Calculated properties

| Formula | Symmetry | System | Method | Volume [Å3/atom] | measured |
|---|---|---|---|---|---|
| ScTa2Co5B2 | P4/mbm | - | r2SCAN | 11.5 | - |
| rutile titanium dioxide | - | - | HSE06+D3 | 10.1 | volume 10.41 Å³/atom (diffraction) |
| Ru2CuAl | Fm-3m | - | r2SCAN | 13.0 | - |
| Bi4Al3I13 | Pm | - | r2SCAN+D4 | 45.0 | - |
| Y3Sc2Ge3 | P63/mcm | - | r2SCAN | 23.0 | - |
| Mg4Mo3O13 | P-43m | without spin polarization | PBE | 30.5 | - |
| Sr2SiS4 | Fd-3m | - | r2SCAN+rVV10 | 25.0 | - |
| LaGaGeI | P-3m1 | - | r2SCAN+D4 | 29.8 | - |